formula & symmetry & system & method & V/N [A^3/atom] & experiment \\
\hline
orthorhombic InSnF$_{5}$ & Immm & under biaxial strain of -0.75% in the (001) plane & BEEF-vdW & 22 & - \\
monoclinic Ag$_{2}$Al$_{2}$Te$_{3}$Se & C2 & - & r2SCAN+rVV10 & 29 & - \\
monoclinic Ti$_{4}$Ta$_{2}$Al$_{3}$C$_{3}$ & C2/c & - & r²SCAN & 14 & - \\
orthorhombic hydrogen chloride (HCl) & Pnma & under 3 GPa & SevenNet-0+D3(BJ) (machine-learned potential) & 15 & HCl (Cmc21) at ambient pressure: volume = 19.77 Å³/atom (diffraction) \\
triclinic Sn(AsO$_{4}$)(OH) & P-1 & - & r²SCAN & 12 & - \\
ScInS2 & R3m & - & TPSSh & 22 & - \\
inverse perovskite Ti$_{3}$InN & - & - & SG4 & 14 & - \\
monoclinic Mn$_{5}$C$_{2}$ & C2/c & - & r²SCAN & 10 & volume = 9.66 Å³/atom (298 K, diffraction) \\
tetragonal Ag$_{2}$MgI$_{4}$ & P-42m & - & PET-MAD-S 1.6 (machine-learned potential) & 38 & - \\
orthorhombic GaB$_{3}$N$_{2}$P$_{2}$ & Imm2 & - & rev-vdW-DF2 & 14 & - \\
hexagonal NbRuGa & P-62m & - & r²SCAN & 15 & - \\
V2Ru3Zn & P4/mmm & - & PBEsol & 13 & - \\
tetragonal ZrTi$_{2}$N$_{3}$ & P4/mmm & - & vdW-DF3-opt1 & 10 & - \\
KMn2InBr6 & C2/c & - & r2SCAN+U+rVV10 & 33 & - \\
rhombohedral V$_{2}$WNb$_{2}$ & R-3m & - & r²SCAN & 16 & - \\
monoclinic RbAgMg$_{2}$Br$_{6}$ & C2/c & - & r2SCAN+rVV10 & 33 & - \\